DFT results

formula  symmetry  case  theory  remark  result  lab value
K2MgF4  #139  -  the Bethe-Salpeter equation (on r2SCAN's bands)  -  BSE-calculated electron–hole binding energy of the lowest-lying spin-singlet exciton 1.923 eV; splitting between the lowest singlet and the lowest bright exciton 0.000 meV; first bright exciton's total oscillator strength 4.73 per nm³; lowest bright exciton oscillator strength for optimally polarised light 7.1 per nm³; energy of the lowest singlet exciton relative to the lowest triplet 247.3 meV  -
Na2PdTe2  #36  -  r2SCAN  -  clamped-ion dielectric permittivity ε(∞) 9.01; lowest optical phonon frequency ω_opt(Γ) 18 cm-1; ω_max(Γ) with LO–TO splitting 203 cm-1  -
Ta2Si2CN4  #187  -  r2SCAN+rVV10  -  density 7.92 g/cm³; atomisation energy per atom 6.91 eV atom⁻¹  -
β-Li3N  -  +3% [1-100] uniaxial strain  WC  -  theoretical bandgap 1.22 eV  unstrained Li3N (P6/mmm): band gap 2.2 eV (300 K)
Fr2CoO3  #12  -  r2SCAN+U  -  volume per atom 23.3 Å³ per atom  -
SiH2BrF  #36  -  rev-vdW-DF2  -  density 2.26 g/cm³; energy relative to the most stable decomposition products 25 meV/atom  -
Ta3WTe2  #99  -  r2SCAN+rVV10  -  E_exf 35.2 meV Å⁻²  -
WIr2Al  P4/mmm  -  r2SCAN  -  incompressibility 300 GPa  -
Na2HgSn  #216  -  r2SCAN  -  total magnetic moment per atom 0.00 μB/atom  -
antifluorite Li2S  #225  -1.5% (110) biaxial strain  PET-MAD-S 1.6 (machine-learned potential)  -  E(ε) − E(0) 2.175 meV/atom; average of the two in-plane principal stresses (tension taken as positive) -1.562 GPa  -
cubic perovskite KCaF3  -  -  PBE+D3  doubtful  volume per atom 16.5 Å³ per atom  -
ordered Hf0.5Ti0.5VO4  #6  -  PET-OMat-S (machine-learned potential)  -  softest optical mode frequency at q = 0 (negative if unstable) 22.93 cm-1  -
KNi2F6  #225  -  PBE+U  -  volume per atom 13.9 Å³ per atom  -
AgZn2  #227  -  r2SCAN  -  density 8.82 g/cm³; energy relative to the most stable decomposition products -6 meV/atom; density of states at the Fermi level 0.19 per eV per atom  -
ScMgH4  #123  -  phonons alone in PBEsol, at 300 K  -  300 K mean free path of conduction electrons 10.5 nm  -
hexagonal graphite (C)  -  two-dimensional structure, 3-layer slab  rev-vdW-DF2  -  cleavage energy 0.38 J m-2  -
GeC3Si12  #119  -  PBEsol  -  ΔE_f 0.26 eV atom⁻¹  -
CaAgSb  #62  -  r2SCAN  -  density 5.98 g/cm³; energy relative to the most stable decomposition products 7 meV/atom; atomisation energy per atom 3.30 eV atom⁻¹  -
KBi  #51  -  r2SCAN  -  width of the transparency window above the lowest plasmon 0.00 eV; spectral width of the hyperbolic region 1.40 eV; chroma in the L*a*b* color space 2; L* colour parameter 79; CIELAB red–green component -1; colour coordinate b* 2  -
B2 PdIn  -  (110) slab, 13.8 Å thick layer  PBEsol  -  surface formation energy 0.95 J m-2  -
Ca2ZnGa2  Cmcm  -  r2SCAN+rVV10  -  intraband plasma frequency maximised over crystal directions 6.71 eV; largest minus smallest principal plasma frequency 5.47 eV  -
CsB(OH)4  #90  -  r2SCAN  -  theoretical bandgap 5.70 eV  -
AlB2-type MoB2  -  pressurized to 16 GPa  PBEsol  -  softest optical mode frequency at q = 0 (negative if unstable) 332.3 cm-1  -
NaGaSn2  #20  -  r2SCAN+rVV10  -  density 5.17 g/cm³; atomisation energy per atom 2.99 eV atom⁻¹  -
Mg2SSe  R3m  neutral O interstitial, 32-atom cell, from the pure elements  r2SCAN  -  E_f -0.63 eV  -
Na3MoO3F3  #146  -  PBE  -  volume per atom 13.9 Å³ per atom  volume 13.31 Å³/atom (diffraction)
NaCdP  Pnma  -  r2SCAN  -  density 4.41 g/cm³; energy relative to the most stable decomposition products -96 meV/atom; atomisation energy per atom 2.30 eV atom⁻¹  -
SnO, doped with 10^18.75 cm⁻³ Tl, grown at 300 °C with anion share 1 and 10^0 bar of hydrogen  -  -  VASP (PBEsol)  hydrogen from H2 or its compound with the anion, whichever gives it the lower chemical potential  log10 of the p-type carrier density in 1/cm³ 19.37; supersaturation in energy terms -0.0162 eV  -
ordered W0.5Mo0.5O3  -  two-dimensional structure  HSE06  -  theoretical lowest direct bandgap 3.545 eV  -
Tl2CdSnSe4  #121  -  HSE06  -  theoretical min. direct gap 1.11 eV  band gap 1.39 eV (optical)
fluorite CeO2  -  +1% [111] uniaxial strain  PBEsol  doubtful  electron effective mass m* 3.24 mₑ  -
K7Fe2F11  #65  -  r2SCAN+U  -  total magnetic moment per atom 0.00 μB/atom  -